Computed values

Crystal; Symmetry; System; Theory; Remark; Result; measured
RhSn; Pnma; -1.2% biaxial strain in the (100) plane; PBEsol; -; "average DOS within approximately ±0.2 eV of the Fermi level 0.462 states/eV per atom; strain energy E_s 2.466 meV per atom; mean in-plane normal stress in the tension-positive convention -1.689 GPa"; -
TaRh₅; P6̄2m, no. 189; -; r2SCAN+SOC; -; average DOS within approximately ±0.2 eV of the Fermi level 1.168 states/eV per atom; -
ditungsten boride; I4/mcm, no. 140; -2.25% uniaxial strain parallel to [001]; HSE06; -; "average DOS within approximately ±0.2 eV of the Fermi level 0.454 states/eV per atom; strain energy E_s 9.224 meV per atom; uniaxial stress (tension positive) -10.94 GPa"; -
ZnGePAs; R3m; at 1 GPa; r2SCAN; -; average DOS within approximately ±0.2 eV of the Fermi level 0.042 states/eV per atom; -
La₃CaAu; Pm3̄m, no. 221; fixed Sr₃CaAu cell; vdW-DF-cx; -; average DOS within approximately ±0.2 eV of the Fermi level 2.542 states/eV per atom; -
Y₄SnTe₄; C2/m, no. 12; +1.5% (100) biaxial strain, out-of-plane dimension fixed; PBEsol; -; "average DOS within approximately ±0.2 eV of the Fermi level 0.149 states/eV per atom; strain energy E_s 3.435 meV per atom; mean in-plane normal stress in the tension-positive convention 1.257 GPa"; -
Au₇Al₃; C2/m, no. 12; -; r2SCAN; doubtful: this method may have relaxed the cell to another structure than the given one; average DOS within approximately ±0.2 eV of the Fermi level 0.229 states/eV per atom; -
BaCuGa3; I4mm; +1.6% biaxial strain in the (001) plane; r2SCAN; -; "average DOS within approximately ±0.2 eV of the Fermi level 0.408 states/eV per atom; strain energy E_s 2.786 meV per atom; mean in-plane normal stress in the tension-positive convention 1.260 GPa"; -
Ta₂W₂CN₃; Pmm2, no. 25; -; AM05; -; average DOS within approximately ±0.2 eV of the Fermi level 0.307 states/eV per atom; -
TaPt2Al; P4/mmm; -; HSE06; -; "average DOS within approximately ±0.2 eV of the Fermi level 0.484 states/eV per atom; avg. Fermi velocity v_F 5.964 10⁵ m/s; second-order elastic constant C11 195.9 GPa; second-order elastic constant C12 264.9 GPa; second-order elastic constant C13 232.8 GPa; second-order elastic constant C33 267.7 GPa"; -
CoPtNi₃Al₃; Amm2, no. 38; +1.5% (010) biaxial strain; LDA; -; average DOS within approximately ±0.2 eV of the Fermi level 0.644 states/eV per atom; -
In3BN2P2; P3m1; at 1.5 GPa; r2SCAN+D3(BJ); -; average DOS within approximately ±0.2 eV of the Fermi level 0.079 states/eV per atom; -
Mg₆IrRh₂; P3̄m1, no. 164; -; AM05; -; average DOS within approximately ±0.2 eV of the Fermi level 0.326 states/eV per atom; -
La₃Pd₃Ge; Imm2, no. 44; (010) facet, 10.8 Å slab; r2SCAN; -; average DOS within approximately ±0.2 eV of the Fermi level 0.626 states/eV per atom; -
Ir5Cd; P4/mmm; on the lattice of Pt5Cd; LDA; -; average DOS within approximately ±0.2 eV of the Fermi level 1.030 states/eV per atom; -
HfTe; P6̄m2, no. 187; -; HSE06; -; average DOS within approximately ±0.2 eV of the Fermi level 0.070 states/eV per atom; -
IrGa; Pnma, no. 62; -; r2SCAN; -; average DOS within approximately ±0.2 eV of the Fermi level 0.461 states/eV per atom; -
TaPt₄; I4/m, no. 87; (001) facet, 11.7 Å slab; r2SCAN+SOC; -; average DOS within approximately ±0.2 eV of the Fermi level 0.703 states/eV per atom; -
TiRhCoCu; F4̄3m, no. 216; -; LDA; -; "average DOS within approximately ±0.2 eV of the Fermi level 1.282 states/eV per atom; avg. Fermi velocity v_F 1.943 10⁵ m/s; spin polarization near E_F -10.95 %; largest local magnetic moment (spin contribution) 0.161 μB"; -
Zr₂V₂C₃; R3m, no. 160; fixed Ta₂V₂C₃ cell; SCAN+rVV10; -; average DOS within approximately ±0.2 eV of the Fermi level 0.412 states/eV per atom; -
Sn₂HgBi₂; I4/mmm, no. 139; -; r2SCAN; -; average DOS within approximately ±0.2 eV of the Fermi level 0.321 states/eV per atom; -
copper aluminum oxide; I4̄2d, no. 122; -; PBEsol; -; average DOS within approximately ±0.2 eV of the Fermi level 0.521 states/eV per atom; -
SrIn₅; P6/mmm, no. 191; (101̄0) facet, 13.4 Å slab; r2SCAN; -; average DOS within approximately ±0.2 eV of the Fermi level 0.611 states/eV per atom; -
HfAlS; P4/nmm, no. 129; -; rev-vdW-DF2; -; average DOS within approximately ±0.2 eV of the Fermi level 0.340 states/eV per atom; -
MgScAu2; -; (110) film, about 9 Å thick, with Ag for the outermost Au; r2SCAN; -; average DOS within approximately ±0.2 eV of the Fermi level 0.571 states/eV per atom; -
Mg₂Pt₄Zn₂B; I4/mmm, no. 139; -; LDA; -; average DOS within approximately ±0.2 eV of the Fermi level 0.284 states/eV per atom; -
Ag2CuInS4; I-4; (100) surface, 14.0 Å film; HSE06; -; average DOS within approximately ±0.2 eV of the Fermi level 0.395 states/eV per atom; -
ZrAu₂Al; Fm3̄m, no. 225; -; TM; -; average DOS within approximately ±0.2 eV of the Fermi level 0.349 states/eV per atom; -
Ti2MoRu; Fm-3m; -; PBEsol; -; "average DOS within approximately ±0.2 eV of the Fermi level 0.947 states/eV per atom; avg. Fermi velocity v_F 4.841 10⁵ m/s; G_H 72.96 GPa; Young's modulus (Voigt–Reuss–Hill average) 196.1 GPa; second-order elastic constant C11 348.0 GPa; second-order elastic constant C12 139.6 GPa"; -
Zr₅CN₄; P6̄m2, no. 187; -; rev-vdW-DF2; -; average DOS within approximately ±0.2 eV of the Fermi level 0.653 states/eV per atom; -
MnRhAs; P6̄2m, no. 189; all spins aligned parallel; PBEsol+SOC; -; "average DOS within approximately ±0.2 eV of the Fermi level 0.480 states/eV per atom; largest local magnetic moment (spin contribution) 3.266 μB; maximum absolute m_orb over all atomic sites 0.019 μB"; MnRhAs (P-62m): ordered moment 3.55 μB (for Mn, roughly, at 6 K, by neutron diffraction)
rock-salt HgTe; Fm-3m; at 1 GPa; SCAN; -; "average DOS within approximately ±0.2 eV of the Fermi level 0.564 states/eV per atom; avg. Fermi velocity v_F 8.677 10⁵ m/s"; -